First-principles data

With r²SCAN+rVV10, we obtain for PaICl6 (P-1) an average partial charge on protactinium by Bader partitioning of 2.65 e, an average partial charge on iodine by Bader partitioning of 0.42 e and an average partial charge on chlorine by Bader partitioning of -0.51 e.
With r²SCAN shifted to the HSE06 gap, we obtain for OsLi3O4 (P2/c) a refractive index in the long-wavelength limit of 2.19, a high-frequency dielectric constant ε∞ of 4.78, a refractive index at 589 nm of 2.34, a double refraction at long wavelengths of 0.158, a Δn(589 nm) of 0.230 and a photon energy hν at the 1 per micron onset of direct absorption of 2.75 eV.
With HSE06 with spin–orbit coupling, we obtain for negative charge carriers (e⁻) in BiBaO2I (Cmcm) a (PF/τ)_max (300 K) of 10 ×10¹⁰ W/(m K² s), a (PF/τ)_max (600 K) of 21 ×10¹⁰ W/(m K² s) and a (PF/τ)_max (900 K) of 30 ×10¹⁰ W/(m K² s).
With r2SCAN meta-GGA, we obtain for BeCoFeV (F-43m) a modulus of rigidity of 156 GPa and a Young's modulus of 386 GPa.
With HSE06 hybrid DFT, we obtain for GaAgNi4 (Cmmm) a wavenumber of the lowest-lying optical phonon at the Brillouin zone centre (negative if imaginary) of 114.1 cm⁻¹.
With r²SCAN+U, we obtain for Sr2FeGeO6 (Fm-3m) an absorptive part of the interband relative permittivity at 0.5 eV of 22, an absorptive part of the interband relative permittivity at 0.75 eV of 16, an absorptive part of the interband relative permittivity at 1 eV of 6.1, an absorptive part of the interband relative permittivity at 1.25 eV of 5.4, an absorptive part of the interband relative permittivity at 1.5 eV of 3.6 and an absorptive part of the interband relative permittivity at 2 eV of 1.6.
Calculations on CuSrH3 (Cmc21) with r²SCAN with spin–orbit coupling yield a valence-band spin splitting Δv of 0.00 meV and a conduction-band spin splitting of 0.00 meV.
With PET-OMat-S (machine-learned potential), we obtain for Fe2MnGe (F-43m) a bulk modulus B0 of 75 GPa.
Calculations on Rh9FeNb2 (P4/mmm) with r2SCAN meta-GGA yield a total magnetic moment per atom of 0.3 μB/atom.
Calculations on AlNaCs2H6 (Fm-3m) with DFT (PBEsol) yield a static εr of 9.
With r²SCAN+rVV10, we obtain for the (102) surface plane of In2BrCl2 (P4/mmm) a γ_surf of 0.0 J m⁻².
With r2SCAN meta-GGA, we obtain for MnRh5Pd2 (I4/mmm) a modulus of rigidity of 105 GPa, a Young's modulus of 273 GPa, a Poisson's ratio (μ) of 0.30, a volumetric mass density of 11.6 g/cm3, an inverse volume compressibility of 225 GPa and a Ranganathan–Ostoja-Starzewski anisotropy index of 0.53.
Calculations on Sr2GeAsN (P21/m) (evaluated at temperature T = 300 K) with r2SCAN meta-GGA yield a frequency ω at which the normalized cumulative κL of 100 nm grains reaches 50% of 62 cm⁻¹ and a frequency ω at which the normalized cumulative κL of 100 nm grains reaches 90% of 144 cm⁻¹.
With r²SCAN+rVV10, we obtain for K2SeBr6 (Fm-3m) a bulk modulus B0 of 19 GPa. In the lab, it shows a bulk modulus of 16.7 GPa (Brillouin scattering / ultrasonics).
Calculations on the BaTe2(112)/PtS(101) interface with r²SCAN+rVV10 with HSE06 band edges yield a valence band step from PtS to BaTe2 of 0.224 eV and a conduction band step from PtS to BaTe2 of -0.263 eV.
With r²SCAN+rVV10, we obtain for MoRb2O2S2 (C2/c) a vibrational Helmholtz free energy at 50 K of 44 meV atom⁻¹, a vibrational Helmholtz free energy at 100 K of 39 meV atom⁻¹, a vibrational Helmholtz free energy at 200 K of 18 meV atom⁻¹, a vibrational Helmholtz free energy at 298 K of -13 meV atom⁻¹, a vibrational Helmholtz free energy at 600 K of -146 meV atom⁻¹ and a vibrational Helmholtz free energy at 1000 K of -380 meV atom⁻¹.
Calculations on Cr2TbKO8 (P212121) with r2SCAN meta-GGA yield a density-of-states mass of conduction electrons of 16 m_e, a 300 K effective density of conduction-band states NC of 1.6e+21 per cm³, a CB1–CB2 separation of 0.00 eV, a mh of 20 m_e, a hole DOS mass mdh of 13 m_e and an effective DOS Nv (T = 300 K) of 1.1e+21 per cm³.
Calculations on glassy 74SnO2-26SiO2 (mol%) with r²SCAN+rVV10 (remark: a learned potential made the glass) yield a κ_min (Cahill-Pohl, 300 K) of 0.94 W/mK, a high-temperature k_min from the Cahill model of 1.0 W/mK, a longitudinal sound velocity vl of 4.98 km s⁻¹ and a shear sound velocity of 2.70 km s⁻¹.
With r²SCAN+rVV10, we obtain for InTe (C2/m) an exfoliation energy normalised by in-plane area of 14.9 meV/Å², an energy of exfoliation of 69 meV atom⁻¹ and a monolayer IP of 5.36 eV.
With r2SCAN meta-GGA, we obtain for AuCoSc3 (Fmmm) a heat of formation of -0.4 eV per atom.
Calculations on V_{Mg}^{0} (site 1 of 2) in Hg2MgTe3 (P3m1) (48-atom host supercell, chemical potentials taken from the elemental phases) with SevenNet-0+D3(BJ) (machine-learned potential) yield a ΔEf of 2.1 eV.
With r²SCAN+D3(BJ), we obtain for NaLiH6PtO6 (P3) an atomic volume of 8 Å³/atom.
With r2SCAN meta-GGA, we obtain for OsSnNa2O6 (R3) a modulus of rigidity of 35 GPa and a Young's modulus of 92 GPa.
With r²SCAN+U, we obtain for SrCoTeO5 (C2/c) (remark: elastically unstable) a C11 of 131 GPa, a C12 of 66.6 GPa, a C13 of 73.6 GPa, a C22 of 203 GPa, a C23 of 88.1 GPa and a C33 of 215 GPa.